At the r2SCAN level, GaCoFe14 (Cmmm) shows a convex hull distance ΔE_hull of 6 meV atom⁻¹, an E_coh per atom of 4.62 eV per atom, an electronic density of states at the Fermi level N(EF) of 0.45 per eV per atom, a band-structure Sommerfeld coefficient γ_band of 17.1 mJ/(mol K²) and a density of 8.02 g/cm³. According to r2SCAN, Y8BSe3S4 (R-3m) has a convex hull distance ΔE_hull of 22 meV atom⁻¹, an E_coh per atom of 5.66 eV per atom, an electronic density of states at the Fermi level N(EF) of 0.27 per eV per atom, a band-structure Sommerfeld coefficient γ_band of 10.1 mJ/(mol K²) and a density of 5.09 g/cm³. At the r2SCAN+rVV10 level, IrTe2 (C2) shows a convex hull distance ΔE_hull of 32 meV atom⁻¹, an E_coh per atom of 4.51 eV per atom, an electronic density of states at the Fermi level N(EF) of 0.25 per eV per atom, a band-structure Sommerfeld coefficient γ_band of 1.80 mJ/(mol K²), a density of 10.17 g/cm³ and a formation energy per atom including spin-orbit coupling of -0.297 eV per atom. In experiments on IrTe2 (C2/m), the Sommerfeld coefficient is 1.8 mJ/(mol K²) (at low temperatures, from the heat capacity, on a polycrystal). In experiments on IrTe2 (P-3m1), the density is 10.3 g/cm³ (X-ray density). According to r2SCAN, Ga4PtCoSc2 (Amm2) has a convex hull distance ΔE_hull of 43 meV atom⁻¹, an E_coh per atom of 4.44 eV per atom, an electronic density of states at the Fermi level N(EF) of 0.51 per eV per atom, a band-structure Sommerfeld coefficient γ_band of 9.60 mJ/(mol K²), a density of 8.00 g/cm³ and a formation energy per atom including spin-orbit coupling of -0.709 eV per atom. At the r2SCAN level, GaRhCu2 (P4/mmm) shows a convex hull distance ΔE_hull of 33 meV atom⁻¹, an E_coh per atom of 4.35 eV per atom, an electronic density of states at the Fermi level N(EF) of 0.20 per eV per atom, a band-structure Sommerfeld coefficient γ_band of 1.92 mJ/(mol K²) and a density of 9.84 g/cm³. At the r2SCAN+rVV10 level, Cs8At3Cl4 (C2/m) shows a convex hull distance ΔE_hull of 98 meV atom⁻¹, an electronic density of states at the Fermi level N(EF) of 0.05 per eV per atom, a band-structure Sommerfeld coefficient γ_band of 2.0 mJ/(mol K²), a density of 3.74 g/cm³ and a formation energy per atom including spin-orbit coupling of -1.753 eV per atom. At the r2SCAN+rVV10 level, GdCBr (C2/m) shows a convex hull distance ΔE_hull of 0.0 meV atom⁻¹, an E_coh per atom of 5.76 eV per atom, an electronic density of states at the Fermi level N(EF) of 0.28 per eV per atom, a band-structure Sommerfeld coefficient γ_band of 1.98 mJ/(mol K²) and a density of 6.23 g/cm³. At the r2SCAN level, Ni9LaCa2 (R-3m) shows a convex hull distance ΔE_hull of 0.0 meV atom⁻¹, an E_coh per atom of 4.34 eV per atom, an electronic density of states at the Fermi level N(EF) of 0.62 per eV per atom, a band-structure Sommerfeld coefficient γ_band of 17.4 mJ/(mol K²) and a density of 7.14 g/cm³.